First-principles data

| formula | space group | method | result | measured |
|---|---|---|---|---|
| antifluorite magnesium stannide | - | revPBE | elastic constant C33 69.7 GPa; elastic constant C44 30.6 GPa; elastic constant C66 30.6 GPa | C44 = 36.6 GPa (sound velocities) |
| jadarite NaLiHSiB3O8 | - | B3LYP | elastic constant C33 128 GPa; elastic constant C44 31.3 GPa; elastic constant C66 28.1 GPa | - |
| Hf2Cu2SnSiAs2 | P-4m2, no. 115 | DFT-PBEsol | elastic constant C33 183.2 GPa; elastic constant C44 71.06 GPa; Poisson's ratio (Hill average) 0.265; longitudinal speed of sound in a polycrystal 4.834 km/s; transverse speed of sound in a polycrystal 2.734 km/s; elastic Debye temperature 355.2 K | - |
| AgCu2Al2 | P3m1, no. 156 | DFT-PBEsol | elastic constant C33 230.8 GPa; elastic constant C44 50.53 GPa; Poisson's ratio (Hill average) 0.302; longitudinal speed of sound in a polycrystal 5.424 km/s; transverse speed of sound in a polycrystal 2.890 km/s; elastic Debye temperature 391.1 K | - |
| rock-salt rubidium fluoride | - | revPBE+D3 | elastic constant C33 49.4 GPa; elastic constant C44 9.6 GPa; elastic constant C66 9.6 GPa | C44 = 9.52 GPa (NaCl structure, single crystal, adiabatic, extrapolated to 0 K) |
| CdNbPt2 | P4/mmm, no. 123 | DFT-HSE06 | elastic constant C33 280.6 GPa; elastic constant C44 91.04 GPa; Poisson's ratio (Hill average) 0.301; longitudinal speed of sound in a polycrystal 4.469 km/s; transverse speed of sound in a polycrystal 2.385 km/s; elastic Debye temperature 311.2 K | - |
| B1 sodium iodide | - | B3LYP | elastic constant C33 26.0 GPa; elastic constant C44 7.8 GPa; elastic constant C66 7.8 GPa | C44 = 7.2 GPa (single crystal) |
| Cs2CdCl2Br2 | I4/mmm, no. 139 | PBE0 | elastic constant C33 26.35 GPa; elastic constant C44 3.77 GPa; Poisson's ratio (Hill average) 0.308; longitudinal speed of sound in a polycrystal 2.506 km/s; transverse speed of sound in a polycrystal 1.320 km/s; elastic Debye temperature 132.3 K | - |
| La3ZnN | P4/mmm, no. 123 | DFT-PBEsol | elastic constant C33 104.2 GPa; elastic constant C44 37.63 GPa; Poisson's ratio (Hill average) 0.276; longitudinal speed of sound in a polycrystal 3.857 km/s; transverse speed of sound in a polycrystal 2.145 km/s; elastic Debye temperature 248.8 K | - |
| Al3Te2 | R-3m, no. 166 | DFT-PBEsol | elastic constant C33 94.80 GPa; elastic constant C44 37.16 GPa; Poisson's ratio (Hill average) 0.294; longitudinal speed of sound in a polycrystal 4.369 km/s; transverse speed of sound in a polycrystal 2.361 km/s; elastic Debye temperature 273.5 K | - |
| argutite (germania) | - | DFT-r2SCAN | elastic constant C33 580 GPa; elastic constant C66 263 GPa | C33 = 599.4 GPa (rutile structure, 298 K), C66 = 258.4 GPa (rutile structure, 298 K) |
| Lu2Zr2Ag | I4/mmm, no. 139 | DFT-PBEsol | elastic constant C33 111.4 GPa; elastic constant C44 50.65 GPa; Poisson's ratio (Hill average) 0.310; longitudinal speed of sound in a polycrystal 3.696 km/s; transverse speed of sound in a polycrystal 1.939 km/s; elastic Debye temperature 227.8 K | - |